According to r²SCAN, Li3AuO3 (P42/mnm) has a B_0 of 82 GPa.
According to HSE, C2H5CuO4P (P21/c) has a computed minimum direct band gap of 4.27 eV.
According to r2SCAN+rVV10, cubic barium oxide (100) on orthorhombic dicalcium germanide (001) has a work of separation of 0.889 J/m^2, a shortest distance across the interface of 2.21 Å and a dipole potential step across the interface of -1.83 eV.
At the HSE level, the Te 3d5/2 level in ordered Mg0.5Cd0.5Te (I-42d, No. 122) shows a binding energy E_B (E_VBM = 0) of 568.55 eV.
At the r²SCAN level, Sc3PtGa2 (P4/mmm) shows a Sc 3d contribution to N(E_F) in states per eV per Sc atom of 0.42, a Pt 5d contribution to N(E_F) in states per eV per Pt atom of 0.21, a Ga 4s contribution to N(E_F) in states per eV per Ga atom of 0.037 and a Ga 4p contribution to N(E_F) in states per eV per Ga atom of 0.18.
According to r²SCAN, GeSc6Se2Te3 (C2/m, No. 12) has a formation energy from the elements of -1.47 eV/atom.
According to SevenNet-l3i5 (machine-learned potential), Ta2Mn3Si (R-3m) has a softest optical mode frequency at q = 0 (negative if unstable) of 107.4 cm^-1.
According to PBE0, a vacancy–nitrogen defect pair (V_In–N_O) in bixbyite In2O3 (Ia-3, No. 206) has a metastable (2+/+) charge transition level above the VBM of 2.79 eV and a metastable (+/0) charge transition level above the VBM of 2.74 eV.
According to r²SCAN, LiAg (I41/amd) has a volume of 16.4 A^3/atom. Measurements on LiAg (Pm-3m) find a volume of 15.90 Å³/atom (diffraction).
According to HSE, Be3(BO3)(CO3)(OH) (P21, No. 4) has a volume of 10.8 A^3/atom.
At the dielectric-dependent PBE0 level, the a-Mg0.5Ta0.5O1.07N0.46/gallium nitride heterojunction (remark: a learned potential made the glass) shows a computed insulator band gap of 4.436 eV.
At the r²SCAN level, Ca3NiPd2Pt6 (R-3m) shows a shear elastic modulus of 63.7 GPa, a Young's modulus of 166 GPa, a Poisson ratio of 0.31, a ρ of 12.1 g cm⁻³, a bulk modulus of 144 GPa and a universal anisotropic index of 0.35.
According to r²SCAN, CdHgMg5S7 (R3m, No. 160) has a volume of 23.5 A^3/atom.
According to PET-OMat-S (machine-learned potential), Na2ThAs2 (P-3m1) has a B_0 of 42 GPa.
According to PET-MAD-S 1.6 (machine-learned potential), Br substituting for Se in RbPt2Se3 (R-3m) (1 in 12) has a substitution energy of 0.42 eV.
According to r²SCAN, Co6Cu11Ni4Pd3 (P4mm, No. 99) has a volume of 11.6 A^3/atom.